Calculated properties

Compound, Space group, System, observed, Method, Remark, Result
Cu₆S₈WZr, #216, -, -, r2SCAN meta-GGA, -, density 4.56 g/cm³; energy above competing phases 32 meV/atom; cohesive energy 4.44 eV/atom
body-centered cubic molybdenum, -, uniaxially strained by +2% along [111], "Mo (Im-3m): product of resistivity and mean free path = 7.7 10⁻¹⁶ Ω m² (film, 295 K, by Fuchs' model, Fuchs-Sondheimer fit of resistivity against thickness); unstrained Mo (Im-3m): plasma energy = 7.46 eV (by Drude fit to optical constants), plasma energy = 7.5 eV, plasma energy = 7.2 eV (295 K, Drude fit)", GGA-PBE, -, "density of states within about 0.2 eV of the Fermi level 0.617 states/eV per atom; mean Fermi velocity 8.081 10⁵ m/s; Drude plasma energy (mean over directions) 8.751 eV; Drude plasma energy (in the basal plane) 8.731 eV; Drude plasma energy (along c) 8.790 eV; resistivity times mean free path, ρλ (mean over directions) 5.923 10⁻¹⁶ Ω m²"
Ru3Rh4P4, P-6m2, -, -, time-dependent LDA, -, main peak of electron energy loss by TDDFT 25.9 eV
SbScSi₂Te₆, #146, -, -, optB86b-vdW, -, density 5.25 g/cm³; energy above competing phases -22 meV/atom
Cl₆Cs₂PdZn, #225, -, -, r2SCAN meta-GGA, -, calculated least direct gap 0.48 eV
As₄S₄Se₂Ti₃, #164, -, -, r2SCAN meta-GGA, -, density 4.14 g/cm³; energy above competing phases 0 meV/atom; cohesive energy 4.25 eV/atom; states at Fermi level 0.19 per eV per atom
Be₄S₅Zn, #4, -, -, "AMSET (r²SCAN's bands fitted to HSE06's, with spin-orbit coupling)", -, Seebeck coefficient with 10¹⁹ holes per cm³ at 300 K by AMSET 317 μV/K; rate at which polar phonons scatter holes in the pure crystal at 300 K 27.4 per ps; share of polar phonons in the pure crystal's scattering of holes at 300 K 84 %
Cl₂H₂Si, #63, -, -, r²SCAN+D4, -, density 1.60 g/cm³; energy above competing phases 1 meV/atom
B1 strontium telluride, -, -, "density = 4.83 g/cm³ (rock-salt), a = 6.66 Å (cF8)", GGA-PBEsol, -, density 4.938 g/cm³; mean distance to the nearest neighbour 3.308 Å; lattice constant a 6.615 Å; mean distance from the Te site to its 6 nearest neighbours 3.308 Å
bismuth trichloride (BiCl₃), #155, -, -, HSE06 hybrid DFT, -, calculated band gap 3.06 eV
InK₂Li₃O₄, #14, -, -, Boltzmann equation in r²SCAN, -, "mean lattice thermal conductivity at 300 K by the Boltzmann equation in r2SCAN 1.61 W/(m K); ratio of the best direction's lattice thermal conductivity to the worst's at 300 K by the Boltzmann equation in r2SCAN 1.83; lattice thermal conductivity in its worst direction at 300 K by the Boltzmann equation in r2SCAN 1.16 W/(m K); mean width of the phonons, as a share of their frequency, in r2SCAN at 300 K 5.1 %"
AuPt, #187, "Hg replacing Au, substituted fraction x = 1/18", -, GGA-PBEsol, -, substitution energy -0.21 eV
W2MoReS8, Pmm2, -, -, PBE+D3(BJ), -, longest distance from S to its first shell of neighbours 2.436 Å
Pb₂STe, #166, "Se replacing S, substituted fraction x = 1/7", -, GGA-PBEsol, -, lattice constant a 4.374 Å; lattice constant c 21.47 Å; mean distance from the doped site to its 6 nearest neighbours 3.054 Å; change in volume per atom 0.723 %
Cd3Se2Br2, Pmc21, -, -, r²SCAN+rVV10, -, density 4.99 g/cm³; energy above competing phases 64 meV/atom; cohesive energy 2.57 eV/atom
SiSn, Pmma, -2% uniaxial strain along [010], -, GGA-PBE, -, "energy relative to the unstrained cell 3.515 meV/atom; uniaxial stress, positive in tension -1.974 GPa"
B1 sodium iodide, -, at 0.5 gigapascals, -, GGA-PBE, -, hole mass (harmonic mean over directions) 0.785 m_e
2H-gallium(II) sulfide, -, -, smallest direct gap = 3.05 eV, r2SCAN meta-GGA, -, calculated least direct gap 2.36 eV
F₃HgTl, #186, -, -, HSE06 hybrid DFT, -, calculated least direct gap 3.58 eV; density 6.29 g/cm³; energy above competing phases 82 meV/atom
ScMoSi, P-62m, -, -, "PET-OMAD, Reuss's bound at 300 K (on a structure that the potential relaxed and DFT didn't)", -, Reuss bulk modulus at 300 K by a learned potential 137 GPa
MnN₅Ta₄, #63, -, -, r2SCAN meta-GGA, -, calculated band gap 0.00 eV
GaInSSe, -, "two-dimensional (2D) nanosheet, two monolayers stacked with a 180° twist, selenium over hollow sites", -, DFT-LDA, -, calculated smallest direct gap 0.952 eV
Li₂MnNiO₄, #10, -, -, "a learned potential, quasi-harmonic to first order, on a structure that the potential relaxed and DFT didn't", -, mean linear thermal expansion at 300 K by a learned potential 15.2 10⁻⁶/K; mean linear thermal expansion from 300 to 1000 K by a learned potential 17.8 10⁻⁶/K; mean Grüneisen parameter at 300 K by a learned potential 1.62; thermal pressure coefficient at 300 K by a learned potential 5.88 MPa/K
Sc2TiIr5B2, P4/mbm, -, -, GGA-PBEsol, -, volume 13.4 Å³ per atom
BN₄Sc₃, #156, -, -, GGA-PBE, -, volume 12.7 Å³ per atom
Br₂CsF, #123, "(001) biaxial strain, ε = +3%", -, GGA-PBEsol, -, "energy relative to the unstrained cell 4.898 meV/atom; mean in-plane stress, positive in tension 0.771 GPa"
Eu2PF2, P-3m1, -, -, GGA-PBE, -, density 6.17 g/cm³; energy above competing phases -3 meV/atom; cohesive energy 4.67 eV/atom; states at Fermi level 1.43 per eV per atom
AsBrCl₆, #2, -, -, r²SCAN+rVV10, -, volume 29.4 Å³ per atom
Ag₆MgZn, #123, "Al replacing Mg, substituted fraction x = 1/4", -, DFT-LDA, doubtful: it includes the strain energy of another functional's geometry, substitution energy 0.20 eV
C15 HfCo2, Fd-3m, -, -, r2SCAN meta-GGA, -, density 12.04 g/cm³; cohesive energy 5.55 eV/atom; states at Fermi level 0.43 per eV per atom
9R metallic lithium, #166, -, "Li (bcc, Im-3m): resistivity = 8.55 μΩ cm (273 K), resistivity = 8.6 μΩ cm; Li (phase not stated): electron–phonon coupling constant = 0.25 (point-contact (transport-like) lambda, free-electron model, point-contact spectroscopy)", r2SCAN meta-GGA, -, resistivity from phonons at 300 K (in the basal plane) 9.503 μΩ cm; resistivity from phonons at 300 K (along c) 8.622 μΩ cm; electron-phonon coupling constant λ 0.369; electrons' mean free path at 300 K 11.51 nm
alpha-aluminium hydride, -, at 20 gigapascals, "AlH3 (Pnnm) at ambient pressure: volume = 9.52 Å³/atom (293 K, diffraction)", PET-OMAD-S (machine-learned potential), -, volume 6.0 Å³ per atom